The ionization energy of lutetium is 524 kJ/mol. The ionization energy of hafnium is 659 kJ/mol. Tantalum has an ionization energy of 728 kJ/mol. The ionization energy of tungsten is 759 kJ/mol.